DFT results

Crystal & Space group & Case & Functional & Remark & Result & experimental value \\
\hline
monoclinic RbCO₂N₅ & #9 & - & r²SCAN & - & frequency of the highest polar LO mode 1569 cm^-1 & - \\
hexagonal Cs₂I₄O₁₁ & #173 & - & r²SCAN & - & valence-band separation Ev1 − Ev2 0.00 eV & - \\
ZnCl₂ in bilayer form & - & - & r²SCAN+rVV10 & - & interfacial work of separation 0.195 J m-2; interfacial shear stiffness 21.7 GPa/nm; van der Waals gap (nucleus to nucleus) 2.619 Å & - \\
Hg3CdSe4 & Pmn21 & holes & r²SCAN with spin–orbit coupling & The undoped crystal's own electrons and holes change the coefficient by 10 μV/K or more up to 10¹⁹ per cm³ at 300 K, up to 10²⁰ at 600 K and up to 10²⁰ at 900 K, and the second set's often at heavier doping and lower temperature too. Those values, of which some even have their sign reversed, hang on the gap, and on giving electrons and holes the same relaxation time. r2SCAN can close a real gap. HSE06 gives these bands a gap of 0.21 eV & max. power factor/τ (T = 300 K) 5.7 ×10¹⁰ W/(m K² s); max. power factor/τ (T = 600 K) 18 ×10¹⁰ W/(m K² s); max. power factor/τ (T = 900 K) 32 ×10¹⁰ W/(m K² s) & - \\
L-Ta₃LiO₈ & - & - & HSE06 & - & theoretical minimum direct energy gap 5.32 eV & - \\
tetragonal Mn₂BaP₂ & #139 & - & LAK & - & spin magnetic moment of Mn 3.92 μB & ordered moment = 4.2 μB (ThCr2Si2-type tetragonal, powder, for Mn, neutron diffraction) \\
monoclinic Ni₇La₃Si₄ & #12 & - & r²SCAN & - & plasma frequency 2.66 eV; Fermi velocity vF (rms) 2.39 ×10⁵ m/s; bulk resistivity × electron mean free path 18.5 ×10⁻¹⁶ Ω m²; min. plasma freq. 2.15 eV; Drude plasma energy (maximum over directions) 3.02 eV; electrical resistivity times electron mean free path (ρ·λ) for transport along the best axis 15.9 ×10⁻¹⁶ Ω m² & - \\
Mn2Pd3Pt3 & Pmmm & - & r²SCAN & - & theoretical band gap including spin-orbit coupling 0.00 eV & - \\
rhombohedral Si₅C₂Ge₃ & #160 & - & MACE-MPA-0 (machine-learned potential) & without LO-TO splitting & highest phonon wavenumber at q = 0 (without LO–TO splitting) 678 cm^-1 & - \\
trigonal MnThAs₂ & #164 & (01-11) facet & r²SCAN & - & surface energy 0.7 J m-2 & - \\
orthorhombic AuMgCa & #62 & - & r²SCAN & - & √⟨u_a²⟩ of Au at 298 K 0.107 Å; rms displacement of Au along the b axis at 298 K 0.104 Å; u_rms,∥c(Au, 298 K) 0.110 Å & - \\
orthorhombic PuPbNa₂F₈ & #47 & - & HSE06 & - & theoretical minimum direct energy gap 2.13 eV & - \\
monoclinic BiPb₂NaCl₈ & #10 & - & r²SCAN+rVV10 & - & principal component of the electric field gradient at the bismuth site -5.88 ×10²¹ V/m²; η of the EFG at Bi 0.10; magnitude of the Bi quadrupole coupling constant 60.0 MHz; highest NQR transition frequency for Bi 9.99 MHz & - \\
tetragonal In₂ZnGeN₄ & #121 & - & HSE06 with spin–orbit coupling & - & carrier concentration n = p in the undoped material at 900 K 3.3e+15 cm⁻³ & - \\
trigonal YF₃ & #165 & Hf_Y & r²SCAN with HSE06 band edges & further charges may be stable & zero-phonon line energy E_ZPL for capture of a hole by the defect with charge 0 8.13 eV; relaxation energy for hole capture in charge state 0 2.01 eV; mean phonon energy ħω for hole capture at q = 0 43 meV; lower-bound estimate of the Huang–Rhys parameter S for hole trapping in charge state 0 46.8; classical NMP hole-capture barrier (initial charge state 0) 4.64 eV; free-to-bound emission peak (radiative hole capture, initial q = 0) 6.12 eV & - \\
Ba3GaS4Cl & Pnma & - & r²SCAN+rVV10 & - & √⟨u_a²⟩ of S at 298 K 0.120 Å; rms displacement of S along the b axis at 298 K 0.113 Å; u_rms,∥c(S, 298 K) 0.119 Å; √⟨u_a²⟩ of Cl at 298 K 0.116 Å; rms displacement of Cl along the b axis at 298 K 0.149 Å; u_rms,∥c(Cl, 298 K) 0.138 Å & - \\
tetragonal Pt₅YSi & #123 & - & r²SCAN & - & B0 203 GPa & - \\
rhombohedral K₂MgC₂O₆ & #166 & - & vdW-DF2 & - & V/N 13 Å³ per atom & - \\
orthorhombic CuP₂Se & #61 & Br_Se & HSE06 & further charges may be stable & ε(0/−1) − Ev 0.73 eV; Ec − ε(0/−1) 0.73 eV & - \\
monoclinic HfMg₂O₄ & #12 & (100) facet, 15.8 Å film & HSE06 & - & surface ionization potential 7.3 eV & - \\
cubic Pu₂BaO₄ & #227 & - & r²SCAN+U & - & V/N 19 Å³ per atom & - \\
sarcopside Fe₃P₂O₈ & - & - & r²SCAN+U & - & rigidity modulus 43.2 GPa; elastic modulus 113 GPa; Poisson's ratio (μ) 0.31; density 3.91 g/cm3; bulk modulus B 94.3 GPa; Ranganathan–Ostoja-Starzewski anisotropy index 0.63 & density = 3.94 g/cm³ (sarcopside, calculated from X-ray cell) \\
Co3MnTe4 & P-43m & - & r²SCAN & - & enthalpy of formation -0.1 eV/atom & - \\
orthorhombic Al₅CuIrBa & #44 & - & r²SCAN & - & EPC constant λ 0.31; relative contribution of the three lowest phonon branches to λ 20 %; SC transition temperature (Tc) 0.00 K; anisotropic Tc 0.00 K; γ (with electron-phonon mass enhancement) 6.2 mJ/(K² mol of formula units); N_↑(EF) + N_↓(EF) 0.25 per eV per atom & - \\